Compound	Symmetry	System	Method	Remark	Result	measured
CuMn2Fe3P6O24	P1, No. 1	-	r2SCAN+U	-	atomic volume 11.8 A^3/atom	-
MnW(PO4)2	P21/m	-	r2SCAN+U and HSE06	-	strongest IR peak position 1075 cm-1; intensity of the strongest infrared line 1833 km/mol; summed IR intensity ΣI_IR 9487 km/mol; maximum polar-mode LO frequency ωLO 1294 cm-1	-
AlGeTe3	P-31m, No. 162	-	perturbation theory (r2SCAN)	-	optical dielectric constant (AMSET input) 10.5	-
Ta4C2N	R-3m	-	r2SCAN	-	interband ε2 at 3 eV 15; interband ε2 at 5 eV 9.0	-
In4As3Sb	P3m1, No. 156	-	r2SCAN	-	density 5.546 g/cc; avg. NN distance rNN 2.670 Å; a 4.390 Å; c 14.46 Å; mean In-site bond distance (CN = 4) 2.697 Å	-
palmierite-type barium orthovanadate	-	-	r2SCAN	-	atomic volume 15.9 A^3/atom	volume = 15.70 Å³/atom (diffraction)
Al3Ru4Si	R-3m, No. 166	-	r2SCAN	-	atomic volume 13.0 A^3/atom	-
HgK2BrCl3	R-3m, No. 166	-	r2SCAN+rVV10 shifted to the HSE06 gap	-	refractive index perpendicular to the c axis at 589 nm 1.71; refractive index along the c axis at 589 nm 1.75	-
SnCd2SiP4	I-4, No. 82	vacancy on the Sn sublattice, Δμ at the growth limit of lowest defect ΔHf	r2SCAN with HSE06 band edges	further charges may be stable	formation energy (EF = Eg/2) 2.48 eV	-
aluminum nitride	-	pair made of C substituting for N and Be substituting for Al	HSE06	Be_Al–C_N(+4) may not be converged	metastable (+4/+3) charge transition level above the VBM 1.10 eV; metastable (+4/+3) charge transition level below the CBM 4.50 eV	-
MnPd3Pt4	I4/mmm	-	r2SCAN	-	calculated band gap 0.00 eV	-
In2AgSbTe2	Cmc2_1, No. 36	-	r2SCAN+rVV10	-	average frequency weighted by the Ag partial VDOS 83 cm-1; average frequency weighted by the In partial VDOS 106 cm-1; average frequency weighted by the Sb partial VDOS 118 cm-1; average frequency weighted by the Te partial VDOS 101 cm-1	-